Computed values

formula & space group & case & observed & theory & result \\
\hline
scheelite-type CaMoO$_{4}$ & #88 & - & band gap 3.87 eV (powder, optical band gap) & DD-r2SCANH with spin-orbit coupling & calculated band gap 6.08 eV \\
kesterite ZnCu2GeS4 & I-4 & T = 300 K & - & r²SCAN & lattice thermal conductivity 8.3 W/(m K); isotopically pure lattice thermal conductivity 8.3 W/(m K); lattice thermal conductivity in 100 nm grains 3.5 W/(m K); lattice thermal diffusivity 4.1 mm²/s; isochoric heat capacity 2.01 MJ/(m³ K); heat capacity weighted anharmonic linewidth percent of frequency 2.9 \\
tetragonal SrV$_{4}$O$_{9}$ & #85 & (001)-oriented surface, outermost layer Sr, subsurface 4 O and 4 V & - & r2SCAN+U & moment within spheres of topmost atoms (V) 0.71 μB \\
tetragonal CaAg$_{2}$P$_{4}$O$_{12}$ & #125 & - & - & r²SCAN & field gradient Vzz (P) -7.82 ×10²¹ V/m²; field gradient's asymmetry (P) 0.65 \\